{"compound": "Ba3Bi2F12", "space_group": "P1", "method": "DFT-r2SCAN", "volume per atom [Å³ per atom]": 17.1}
{"compound": "SbAs3O2S4", "space_group": "Cm", "method": "MACE-MPA-0+D3(BJ) (machine-learned potential)", "volume per atom [Å³ per atom]": 19.0}
{"compound": "Cu2SnS3", "space_group": "Imm2", "system": "at 12 GPa", "method": "DFT-PBEsol", "volume per atom [Å³ per atom]": 17.4, "measured": "Cu2SnS3 (Cc) at ambient pressure: volume 20.06 Å³/atom (293 K, diffraction)"}
{"compound": "LaGdZn2As2O2", "space_group": "P4mm", "method": "DFT-r2SCAN", "volume per atom [Å³ per atom]": 18.3}
{"compound": "GaAl3P2As2", "space_group": "Pmm2", "system": "at 6 GPa", "method": "DFT-HSE06", "volume per atom [Å³ per atom]": 20.3}
{"compound": "LuOCl", "space_group": "R-3m", "method": "r2SCAN+rVV10", "volume per atom [Å³ per atom]": 18.1}
{"compound": "Ca2AlCrO5", "space_group": "Ima2", "method": "r2SCAN+U", "volume per atom [Å³ per atom]": 11.8}
{"compound": "MgBeTe2", "space_group": "Pmn21", "method": "r2SCAN+rVV10", "volume per atom [Å³ per atom]": 27.4}
{"compound": "Cd4Hg2S5Se", "space_group": "P3m1", "method": "Stillinger-Weber (force field)", "volume per atom [Å³ per atom]": 25.4}
{"compound": "Si4GeSn3", "space_group": "P3m1", "system": "-1.6% biaxial strain in the (0001) plane", "method": "N12", "volume per atom [Å³ per atom]": 24.4}
{"compound": "ZnAl3ZrN5", "space_group": "P63mc", "method": "DFT-r2SCAN", "volume per atom [Å³ per atom]": 11.2}
{"compound": "CaAg2Cd9", "space_group": "I41/amd", "method": "DFT-r2SCAN", "volume per atom [Å³ per atom]": 21.9}
{"compound": "LiScCu4", "space_group": "F-43m", "method": "DFT-HSE06", "volume per atom [Å³ per atom]": 14.4}
{"compound": "Sc3CoNiPt", "space_group": "I4/mmm", "method": "DFT-r2SCAN", "remark": "doubtful", "volume per atom [Å³ per atom]": 16.4}
{"compound": "Sc4IrCu3", "space_group": "P4/mmm", "method": "r2SCAN+rVV10", "volume per atom [Å³ per atom]": 16.7}
{"compound": "UB6O12", "space_group": "R-3", "method": "DFT-r2SCAN", "volume per atom [Å³ per atom]": 16.8}
{"compound": "SrLaAl", "space_group": "P2/m", "method": "DFT-r2SCAN", "volume per atom [Å³ per atom]": 36.6}
{"compound": "MgNi2IrO6", "space_group": "R3", "method": "r2SCAN+U", "volume per atom [Å³ per atom]": 10.2}
{"compound": "In8Sn3", "space_group": "C2/m", "method": "DFT-r2SCAN", "volume per atom [Å³ per atom]": 26.6}
{"compound": "ilmenite-type MgGeO3", "space_group": "R-3", "method": "rigid-ion Morse (force field)", "volume per atom [Å³ per atom]": 9.9, "measured": "volume 9.67 Å³/atom (diffraction)"}
{"compound": "La3TlZn2", "space_group": "P-3m1", "method": "DFT-r2SCAN", "volume per atom [Å³ per atom]": 28.3}
{"compound": "La3CoAg", "space_group": "C2/m", "method": "DFT-r2SCAN", "volume per atom [Å³ per atom]": 28.1}
{"compound": "MgZn3O4", "space_group": "P-43m", "system": "-1.5% uniaxial strain along [001]", "method": "rigid-ion Morse (force field)", "volume per atom [Å³ per atom]": 11.7}
{"compound": "Pd3Sn4", "space_group": "R-3m", "method": "PET-MAD-S 1.6 (machine-learned potential)", "volume per atom [Å³ per atom]": 21.2}